Simulation summary

Pd2MnAl (space group P4/mmm) was studied in r2SCAN meta-GGA, where its free-carrier plasma energy without interband screening equals 5.79 eV, its minimum unscreened ħω_p over polarizations equals 3.93 eV, its plasmonic figure of merit −ε′/ε″ at 633 nm equals 0.11, its fraction of incident sunlight absorbed by an opaque specimen equals 37 %, its visible transmittance T_vis at a film thickness of 10 nm equals 32 % and its width of the hyperbolic frequency range equals 0.00 eV. Within MACE-MPA-0 (machine-learned potential), SrMg2AuAg (space group Fmm2) is found to have a highest zone-center phonon frequency of the computed cell of 243.5 1/cm. the PrMg2 (111)/CsAgO (100) interface was studied in r²SCAN+rVV10 with HSE06 band edges (remark: this method failed a lab check: a barrier's change between two metals on one substrate; 4f levels left out), where its electron injection barrier equals 0.06 eV and its hole injection barrier equals 2.67 eV. The (001) surface of Sc2TiNbGe2 (space group P-4m2) (22.0 Å film) was studied in r2SCAN meta-GGA, where its mean nearest-neighbour distance equals 2.782 angstrom, its geometric slab thickness excluding atomic radii equals 19.58 angstrom and its minimum interatomic distance equals 2.760 angstrom. SrNi(CN)4·5H2O (space group C2/m) was studied in r²SCAN+rVV10, where its bulk modulus (K) equals 19.5 GPa. Ga2AlN3 (space group P31m) was studied in HSE06 hybrid DFT, where its calculated min. direct gap equals 3.925 eV. As measured, Ga2AlN3 (alloy, P63mc) has a band gap of 4.09 eV (film, photoluminescence peak). Within r²SCAN with HSE06 band edges, the v_Ti defect in tetragonal perovskite BaTiO3 (remark: By its imaginary polar vibration the perfect crystal would distort at 0 K, and these numbers are for the undistorted form) is found to have a number of unpaired electrons in the +2 charge state of 0.00, a number of unpaired electrons in the +1 charge state of 1 and a number of unpaired electrons in the -4 charge state of 0.00. Within r²SCAN+U, FeRh15O24 (space group P1) is found to have a ρ of 7.96 g/cm^3 and a ΔE vs. competing phases of 6 meV/atom. Within r²SCAN with HSE06 band edges, the Cl_O defect in BaNiO2 (barium nickel oxide) (space group Cmcm, no. 63) is found to have a 0–0 transition energy for electron capture starting from charge state +1 of 1.39 eV, a d_FC (electron capture, initial charge state +1) of 0.79 eV, a mean phonon energy E_ph for capture of an electron by the +1 charge state of 51 meV, a Huang–Rhys factor S (lower bound, electron capture, q = +1) of 15.5, a classical electron capture barrier for charge state +1 of 0.12 eV and an E_em (radiative e⁻ capture, initial charge +1) of 0.60 eV. C20H25NO5 (space group P1, no. 1) was studied in r²SCAN+rVV10, where its convex hull distance ΔE_hull equals 233 meV/atom, its energy of cohesion equals 4.73 eV per atom and its ρ equals 1.42 g/cm^3. Within r2SCAN meta-GGA, La2MnInS5 (lanthanum manganese indium sulfide) (space group Cmc2_1, no. 36) is found to have a centre of gravity of the occupied In 5s states with respect to the Fermi energy of -4.78 eV, an indium 5p occupation number per atom of 1.3, a sulfur 3p occupation number per atom of 4.7 and a centre of gravity of the occupied S 3p states with respect to the Fermi energy of -4.03 eV. HfSi6 (space group Immm) was studied in r2SCAN meta-GGA, where its enthalpy of formation equals 0.08 eV per atom.